Benchmark for Pd (Fm-3m)

Volume: calculated: BEEF-vdW 15.77 Å³/atom; PET-OMat-S (machine-learned potential) 15.33 Å³/atom; PET-MAD-S 1.6 (machine-learned potential) 14.89 Å³/atom; DFT-PBEsol 14.55 Å³/atom; r²SCAN0 14.81 Å³/atom; EAM (force field) 14.72 Å³/atom; r²SCANh 14.9 Å³/atom; PBE0 14.99 Å³/atom; PBE+D3 14.71 Å³/atom; AM05 14.48 Å³/atom; PW91 15.34 Å³/atom; hybrid DFT (HSE06) 14.92 Å³/atom; DFT (LDA) 14.16 Å³/atom; RPBE 15.74 Å³/atom | measured: 14.75 Å³/atom (diffraction)
Lattice constant a: calculated: optB86b-vdW 3.909 Å; vdW-DF2 4.088 Å; optB88-vdW 3.941 Å; PBE+D3 3.89 Å; PBE0 3.914 Å; r²SCAN0 3.898 Å; DFT (LDA) 3.84 Å; DFT-PBE 3.942 Å; r²SCAN+D3 3.889 Å; hybrid DFT (HSE06) 3.911 Å; revPBE+D3 3.865 Å; DFT (r2SCAN) 3.911 Å; r²SCAN+D4 3.902 Å; DFT-PBEsol 3.875 Å | measured: 3.891 Å; 3.887 Å (polycrystal, energy dispersive XRD); 3.89 Å (cubic); 3.88 Å
Thermal expansion at 300 K: calculated: DFT (LDA) 9.594 10⁻⁶/K; DFT (r2SCAN) 12 10⁻⁶/K; DFT-PBEsol 10.3 10⁻⁶/K; DFT-PBE 12.19 10⁻⁶/K; PET-OMAD-S (machine-learned potential) 13.03 10⁻⁶/K | measured: 11.8 10⁻⁶/K (298 K, CRC Handbook value); 11.76 10⁻⁶/K (313 K, forged)
Longitudinal speed of sound: calculated: DFT (r2SCAN) 4.521 km/s; vdW-DF3-opt2 4.57 km/s; EAM (force field) 4.659 km/s; MEAM (force field) 4.673 km/s; BLYP 3.976 km/s; PBE+SOC 4.383 km/s; vdW-DF-cx 4.69 km/s; DFT-PBEsol 4.769 km/s; DFT (LDA) 4.942 km/s; SevenNet-0 (machine-learned potential) 4.423 km/s; AM05 4.804 km/s; DFT-PBE 4.435 km/s; MS2 4.89 km/s; PET-OMat-S (machine-learned potential) 4.242 km/s | measured: 4540 m/s, or 4.54 km/s (fcc, 293 K); 4.599 km/s (298 K, quasi-isotropic); 4372 m/s, or 4.372 km/s (polycrystal, 293 K); 4.68 km/s (polycrystal)
Entropy at 300 K: calculated: DFT-PBE 37.93 J/(K mol Pd); DFT (r2SCAN) 37.44 J/(K mol Pd); PET-OMAD-S (machine-learned potential) 35.52 J/(K mol Pd); DFT (LDA) 35.05 J/(K mol Pd); DFT-PBEsol 35.88 J/(K mol Pd) | measured: 9.06 cal/(mol K) (standard entropy, fcc)
Grüneisen parameter at 300 K: calculated: PET-OMAD-S (machine-learned potential) 2.958; DFT (LDA) 2.246; DFT-PBEsol 2.21; DFT (r2SCAN) 2.322; DFT-PBE 2.258 | measured: 2.23 (fcc); 2.3 (298 K); 2.2 (close-packed)